First-principles data

When iron monoaluminide (FeAl) (space group Pm-3m) (uniaxial [110] strain of +2%, laterally clamped) is calculated with PBEsol+DMFT, the Sommerfeld coefficient γ is 12.038 mJ/(mol K²).

When CrSmS3 (space group Pnma) is calculated with r²SCAN, the vibrational entropy at 50 K is 10.0 J/(mol K), the vibrational entropy at 100 K is 37.5 J/(mol K), the vibrational entropy at 200 K is 94.0 J/(mol K), the vibrational entropy at 298 K is 136.5 J/(mol K), the vibrational entropy at 600 K is 219.0 J/(mol K) and the vibrational entropy at 1000 K is 282.0 J/(mol K).

We ran r²SCAN+rVV10 on AuY4Te3 (space group Cmmm) and found that its E_hull is 31 meV per atom, its cohesive energy is 5.00 eV/atom, its N(EF) is 0.62 per eV per atom, its unrenormalized Sommerfeld coefficient γ0 is 11.68 mJ/(mol K²), its ρ_calc is 6.82 g/cm3 and its DFT+SOC formation energy is -1.424 eV/atom.

When Hf5Al2C3 (space group R-3m) is calculated with r²SCAN, the mass-specific heat capacity at room temperature is 0.213 J/g·K and the electronic contribution to the heat capacity is 2 J/(mol K).

We ran r²SCAN on MoZnN2 (space group P63/mmc) and found that its molar heat capacity at constant volume at 50 K is 9.2 J/(mol K), its molar heat capacity at constant volume at 100 K is 28.4 J/(mol K), its molar heat capacity at constant volume at 200 K is 57.2 J/(mol K), its molar heat capacity at constant volume at 298 K is 74.0 J/(mol K), its molar heat capacity at constant volume at 600 K is 92.0 J/(mol K) and its molar heat capacity at constant volume at 1000 K is 96.8 J/(mol K).

We ran PBEsol+DMFT on NbTa3O5 (space group Cm) and found that its Sommerfeld coefficient γ is 6.372 mJ/(mol K²).

We ran r²SCAN on Rh4Pt3SrO12 (space group Im-3) and found that its E_hull is 41 meV per atom, its cohesive energy is 4.77 eV/atom, its N(EF) is 0.27 per eV per atom, its unrenormalized Sommerfeld coefficient γ0 is 12.8 mJ/(mol K²), its ρ_calc is 9.66 g/cm3 and its DFT+SOC formation energy is -1.043 eV/atom.

When CrAuTe4 (space group P2/m) is calculated with r²SCAN+rVV10, the E_hull is 0.0 meV per atom, the cohesive energy is 3.18 eV/atom, the N(EF) is 0.07 per eV per atom, the unrenormalized Sommerfeld coefficient γ0 is 0.96 mJ/(mol K²), the ρ_calc is 7.59 g/cm3 and the DFT+SOC formation energy is -0.247 eV/atom.

We ran r²SCAN on Y12ZrIn3 (space group P4/mmm) and found that its E_hull is 64 meV per atom, its cohesive energy is 4.11 eV/atom, its N(EF) is 0.82 per eV per atom, its unrenormalized Sommerfeld coefficient γ0 is 31.0 mJ/(mol K²) and its ρ_calc is 5.31 g/cm3.

When Al3InPt4La2 (space group P-4m2) is calculated with r²SCAN, the E_hull is 36 meV per atom, the cohesive energy is 5.50 eV/atom, the N(EF) is 0.67 per eV per atom, the unrenormalized Sommerfeld coefficient γ0 is 15.8 mJ/(mol K²), the ρ_calc is 10.26 g/cm3 and the DFT+SOC formation energy is -1.103 eV/atom.

When Sn6Co6Y (space group Immm) is calculated with r²SCAN, the E_hull is 105 meV per atom, the cohesive energy is 4.05 eV/atom, the N(EF) is 0.51 per eV per atom, the unrenormalized Sommerfeld coefficient γ0 is 15.7 mJ/(mol K²), the ρ_calc is 8.79 g/cm3 and the DFT+SOC formation energy is -0.042 eV/atom.

When Cu3Pd2Ni (space group P4/mmm) is calculated with r²SCAN, the E_hull is 57 meV per atom, the cohesive energy is 4.13 eV/atom, the N(EF) is 0.47 per eV per atom, the unrenormalized Sommerfeld coefficient γ0 is 6.66 mJ/(mol K²) and the ρ_calc is 10.23 g/cm3.

We ran first-order quasi-harmonic phonons in HSE06+D3 (with r²SCAN's k-mesh correction) on Mg5SeS4 (space group R3m) and found that its average linear thermal expansion coefficient at room temperature (HSE06) is 13.8 ×10⁻⁶ K⁻¹, its average linear CTE (300–1000 K, HSE06) is 14.9 ×10⁻⁶ K⁻¹, its thermodynamic Grüneisen parameter at room temperature calculated with the HSE06 hybrid functional is 1.61, its thermal pressure coefficient γV at room temperature calculated with HSE06 is 3.42 MPa/K, its HSE06-calculated bulk modulus in the Reuss approximation at room temperature is 80.4 GPa and its isobaric molar heat capacity at room temperature using the HSE06 hybrid functional is 227 J/(mol K).

We ran r²SCAN+U on Mn4La3BaO12 (space group Im-3m) and found that its E_hull is 7 meV per atom, its N(EF) is 0.08 per eV per atom, its unrenormalized Sommerfeld coefficient γ0 is 3.8 mJ/(mol K²) and its ρ_calc is 6.72 g/cm3.

When Fe5NiPt4 (space group Pmmm) is calculated with r²SCAN, the E_hull is 15 meV per atom, the cohesive energy is 5.36 eV/atom, the N(EF) is 0.60 per eV per atom, the unrenormalized Sommerfeld coefficient γ0 is 14.2 mJ/(mol K²), the ρ_calc is 13.82 g/cm3 and the DFT+SOC formation energy is -0.276 eV/atom.

When Cu6Sn5 with 4 of 12 Cu atoms replaced by Au is calculated with r²SCAN, the relative formation volume ΔVf/V_elements is -3.54 %, the ΔfH is -0.0842 eV/atom and the energy above competing phases is 0.019 eV/atom.

We ran r²SCAN on RhZnF6 (space group P-31c) and found that its vibrational entropy at 50 K is 14.4 J/(mol K), its vibrational entropy at 100 K is 52.0 J/(mol K), its vibrational entropy at 200 K is 129.6 J/(mol K), its vibrational entropy at 298 K is 191.2 J/(mol K), its vibrational entropy at 600 K is 316.8 J/(mol K) and its vibrational entropy at 1000 K is 416.0 J/(mol K).

We ran r²SCAN on platinum silicide (PtSi) (space group P4/nmm) and found that its E_hull is 71 meV per atom, its cohesive energy is 5.79 eV/atom, its N(EF) is 0.12 per eV per atom, its unrenormalized Sommerfeld coefficient γ0 is 0.54 mJ/(mol K²), its ρ_calc is 12.76 g/cm3 and its DFT+SOC formation energy is -0.590 eV/atom. Experiment gives PtSi (MnP type, Pnma) a density of 12.4 g/cm³. Experiment gives PtSi (Pnma) a formation enthalpy of -120 kJ/mol (298.15 K).

We ran r²SCAN on Mg3Pd4Al (space group I4/mmm) and found that its E_hull is 0.0 meV per atom, its cohesive energy is 3.92 eV/atom, its N(EF) is 0.37 per eV per atom, its unrenormalized Sommerfeld coefficient γ0 is 6.96 mJ/(mol K²) and its ρ_calc is 7.15 g/cm3.

We ran r²SCAN on In3Au2Pd (space group Cmmm) and found that its E_hull is 89 meV per atom, its cohesive energy is 3.31 eV/atom, its N(EF) is 0.27 per eV per atom, its unrenormalized Sommerfeld coefficient γ0 is 3.84 mJ/(mol K²), its ρ_calc is 11.38 g/cm3 and its DFT+SOC formation energy is -0.287 eV/atom.

We ran r²SCAN+rVV10 on CaSbTe2F (space group P4/nmm) and found that its E_hull is 77 meV per atom, its cohesive energy is 3.84 eV/atom, its N(EF) is 0.019 per eV per atom, its unrenormalized Sommerfeld coefficient γ0 is 0.20 mJ/(mol K²), its ρ_calc is 5.43 g/cm3 and its DFT+SOC formation energy is -1.655 eV/atom.

When Pt4Sb3As (space group P-6m2) is calculated with r²SCAN, the E_hull is 83 meV per atom, the cohesive energy is 4.52 eV/atom, the N(EF) is 0.47 per eV per atom, the unrenormalized Sommerfeld coefficient γ0 is 8.80 mJ/(mol K²), the ρ_calc is 12.56 g/cm3 and the DFT+SOC formation energy is -0.334 eV/atom.

We ran r²SCAN on TaGaMg2N4 (space group Pmn21) and found that its vibrational entropy at 50 K is 6.4 J/(mol K), its vibrational entropy at 100 K is 28.0 J/(mol K), its vibrational entropy at 200 K is 81.6 J/(mol K), its vibrational entropy at 298 K is 131.2 J/(mol K), its vibrational entropy at 600 K is 245.6 J/(mol K) and its vibrational entropy at 1000 K is 341.6 J/(mol K).

When Cs2SbCl6 (space group I41/amd) is calculated with r²SCAN+rVV10, the E_hull is 0.0 meV per atom, the cohesive energy is 3.06 eV/atom, the N(EF) is 0.27 per eV per atom, the unrenormalized Sommerfeld coefficient γ0 is 5.76 mJ/(mol K²), the ρ_calc is 3.63 g/cm3 and the DFT+SOC formation energy is -1.696 eV/atom.